formula, space group, system, method, result, lab value
Na5Al3F14, P4/mnc, -, r2SCAN+rVV10, net magnetization 0.00 μB/atom, -
maldonite (Au2Bi), -, under 2 GPa pressure, PET-OMAD-S (machine-learned potential), compression modulus 130 GPa, -
zinc-blende indium(III) phosphide, #216, +0.75% (111) biaxial strain, DFT-PBEsol, volume 25.7 Å³ per atom, unstrained InP (F-43m): volume = 25.27 Å³/atom (diffraction)
Al5Co3Y4, #187, -, DFT (r2SCAN), theoretical density 4.98 g/cm^3; energy above the lowest-energy combination of other phases 79 meV atom⁻¹; cohesive energy 4.42 eV/atom; electronic density of states at the Fermi level N(E_F) 0.77 per eV per atom, -
HgSe2Zn, #156, -, r2SCAN+D3(BJ), directionally averaged hole effective mass (harmonic mean) 0.124 m_e, -
PYb2, #166, -, DFT-PBEsol, f-electron excitation energy to the unoccupied bands in the Hubbard-I approximation 0.2 eV, -
BaFe2Se3, #38, -, r2SCAN+rVV10, theoretical density 5.44 g/cm^3; energy above the lowest-energy combination of other phases -31 meV atom⁻¹; cohesive energy 4.45 eV/atom, -
"zinc-doped GaAs with a dopant concentration of 10^18.3 cm⁻³, annealed at 475 °C after growth at 550 °C, an anion share of 0.4 and a hydrogen partial pressure of 10^−1 bar", -, -, VASP (PBEsol with hybrid band edges), common logarithm of the number of holes per cubic centimeter 18.30; log10 of the number of compensating elementary charges per cm³ 12.92; μ − μ_sat -0.270 eV, -
Pt3Sb4Th3, #220, -, "PBEsol, harmonic", "lowest zone-centre optic phonon wavenumber calculated with PBEsol (negative when imaginary) 66 cm-1; highest Γ-point phonon frequency without LO-TO splitting (PBEsol) 173 cm-1; min ω_ph(q) over cell-doubling q (PBEsol, < 0 if imaginary) 47 cm-1; PBEsol frequency of the most unstable phonon mode (negative, or 0 if no mode is unstable) 0 cm-1; highest phonon frequency calculated with PBEsol 173 cm-1; average phonon frequency (PBEsol) 111 cm-1", -
CaHgO2, #166, -, DFT (r2SCAN), shear elastic modulus 17 GPa; Young modulus 47 GPa, -
S4SiZn2, #31, -, r2SCANh, formation energy from the elements -0.91 eV/atom, -
AgEuLuS3, #12, -, DFT (r2SCAN), theoretical density 6.66 g/cm^3; energy above the lowest-energy combination of other phases 32 meV atom⁻¹; cohesive energy 4.87 eV/atom; electronic density of states at the Fermi level N(E_F) 0.18 per eV per atom, -
bismuth telluride iodide (BiTeI), #156, -, DFT (r2SCAN), theoretical density 6.32 g/cm^3; energy above the lowest-energy combination of other phases -33 meV atom⁻¹; cohesive energy 2.36 eV/atom, density = 6.91 g/cm³
Ga2Li3, #166, -, DFT-PBEsol, C33 94.01 GPa; C44 31.39 GPa; polycrystalline Poisson's ratio ν (Hill average) 0.160; longitudinal wave velocity of the polycrystalline aggregate 4.978 km s⁻¹; polycrystalline transverse sound velocity 3.167 km s⁻¹; θ_D from the mean sound velocity 423.8 K, -
CGeTiV, #186, -, DFT (r2SCAN), theoretical density 6.10 g/cm^3; energy above the lowest-energy combination of other phases 11 meV atom⁻¹; cohesive energy 5.92 eV/atom; electronic density of states at the Fermi level N(E_F) 0.43 per eV per atom, -
1T-niobium ditelluride, #164, -, r2SCAN+rVV10, solar absorption efficiency of a flat surface 56 %; red-green coordinate a* minus yellow-blue coordinate b* 2, -